compound & symmetry & case & method & remark & result & experiment \\
\hline
zircon-type terbium orthovanadate & - & - & rVV10 & - & C33 300 GPa; C44 44.3 GPa; C66 15.7 GPa & C66 13.1 GPa \\
Ta₃Al/Al₂O₃ stack & - & - & DFT-r2SCAN & a learned potential made the glass; this method failed a lab check: effective work function on HfO₂ & eWF 3.729 eV & - \\
tetragonal palladium zinc silicide (Pd₄Zn₃Si) & I4/mmm, no. 139 & - & DFT-r2SCAN & - & stiffness matrix element C11 235 GPa; stiffness matrix element C12 108 GPa; stiffness matrix element C13 160 GPa; stiffness matrix element C33 166 GPa; stiffness matrix element C44 76.5 GPa; stiffness matrix element C66 9.7 GPa & - \\
Ba5SrIn6 & Immm & - & DFT-r2SCAN & - & incompressibility 24 GPa & - \\
Sr3WO6 & P21/c & self-trapped hole & DFT-r2SCAN & - & height of the level above the top of the valence band 2.63 eV & - \\
tetragonal U-Fe-Sn compound UFe₄Sn₂ & P4₂/mnm, no. 136 & (100) slab, 7.1 Å thick film & PET-OMat-S (machine-learned potential) & - & surface energy γ 1.10 J/m2 & - \\
RuFe2ZnC & P4/mmm & +2.4% uniaxial strain along [001] & WC & - & calculated energy band gap 0.00 eV & - \\
monoclinic cesium iron palladium chloride (CsFe₂PdCl₈) & C2/m, no. 12 & - & r2SCAN+U+rVV10 & - & EFG tensor eigenvalue V_zz for Cs 5.98 ×10²¹ V/m²; electric field gradient asymmetry η at the cesium nucleus 0.63; magnitude of e²qQ/h at the Cs site 0.496 MHz; highest-frequency Cs NQR line 0.102 MHz; EFG tensor eigenvalue V_zz for Fe -4.00 ×10²¹ V/m²; electric field gradient asymmetry η at the iron nucleus 0.97 & - \\
Cd5Se3Te2 & Imm2 & -1.6% biaxial strain in the (010) plane & PET-OMAD-S+D3(BJ) (machine-learned potential) & - & energy difference ΔE with respect to the unstrained lattice 3.318 meV atom⁻¹; average in-plane stress (tensile positive) -1.123 GPa & - \\
V4AuGeC2 & P-6m2 & - & DFT-r2SCAN & - & EFG tensor eigenvalue V_zz for Ge -18.6 ×10²¹ V/m²; electric field gradient asymmetry η at the germanium nucleus 0.00; magnitude of e²qQ/h at the Ge site 88.4 MHz; highest-frequency Ge NQR line 14.7 MHz; electric field gradient asymmetry η at the carbon nucleus 0.00 & - \\
Mn3B7O13Cl & F-43c & - & r2SCAN+U and HSE06 & has imaginary modes & ε_inf 3.06; RI 1.75; birefringence 0.000; below-gap reflectance 0.074; electronic polarisability 22.3 Å³ per formula unit; ω_LO,max 1250 1/cm & Mn3B7O13Cl (chambersite, Pca21): size of the birefringence 0.012 (single crystal, at 589 nm); Mn3B7O13Cl (chambersite, orthorhombic, Pca21): refractive index 1.737 (at 589 nm) \\
tetragonal Sc-Zr-Cu compound Sc₄ZrCu & P4/mmm, no. 123 & - & DFT-PBEsol & - & volume per atom 21.1 Å³ per atom & - \\